Simulation summary

formula, system, method, lowest optical phonon frequency at Γ from r2SCAN+U (negative if imaginary) [cm-1], r2SCAN+U maximum zone-center phonon frequency without the nonanalytic correction [cm-1], wavenumber of the softest cell-doubling mode from r²SCAN+U (negative when imaginary) [cm-1], "largest imaginary phonon frequency (r2SCAN+U, reported as negative, 0 if none) [cm-1]", upper limit of the r²SCAN+U phonon spectrum [cm-1], centroid of the r2SCAN+U phonon DOS [cm-1], experiment
rock-salt NiO, element: O, "harmonic phonons (r2SCAN+U, with PBEsol+U's Born charges)", 380, 395, 182, 0, 577, 325, "highest zone-centre phonon 399 cm⁻¹ (at room temperature, by infrared reflectivity, on a single crystal)"